{"formula": "Ag3AuSe2", "sg": "R32", "xc": "r²SCAN", "computed minimum direct band gap [eV]": 0.69, "computed fundamental gap including spin–orbit effects [eV]": 0.12, "experiment": "Ag3AuSe2 (I4132): band gap 0.9 eV (powder, diffuse reflectance)"}
{"formula": "ordered GaSb₀.₅P₀.₅", "sg": "I4̄2d, #122", "case": "native phosphorus interstitial", "xc": "r²SCAN with HSE06 band edges", "number of unpaired spins in charge state +1": 0.00, "number of unpaired spins in charge state 0": 1, "number of unpaired spins in charge state -1": 0.00}
{"formula": "TaAu", "sg": "Cmme, #67", "xc": "GGA-PBEsol", "intrinsic resistivity at 300 K [micro-ohm cm]": 15.4}
{"formula": "Ca₂Au₄Al₅", "sg": "Fmmm, #69", "xc": "r²SCAN", "free-carrier plasma energy without interband screening [eV]": 4.11, "smallest principal Drude plasma energy ħω_p [eV]": 3.25, "lowest volume plasmon energy E_p [eV]": 11.99, "plasmonic quality factor −ε_1/ε_2 at 633 nm": 0.31, "solar absorptance at zero transmittance [%]": 36, "visible light transmission (VLT) through a 10 nm film [%]": 22}